{"formula": "Lu", "sg": "P63/mmc", "xc": "PBEsol", "lowest optical phonon at the zone centre (negative if imaginary) [cm⁻¹]": 72.51, "resistivity from phonons at 300 K (in the basal plane) [μΩ cm]": 53.62, "resistivity from phonons at 300 K (along c) [μΩ cm]": 24.76, "electron-phonon coupling constant λ": 0.573, "electrons' mean free path at 300 K [nm]": 2.683, "experiment": "resistivity = 76.6 μΩ cm (in the basal plane, 295 K, handbook value), resistivity = 34 μΩ cm (single crystal, along c, 298 K), electron–phonon coupling constant = 0.31"}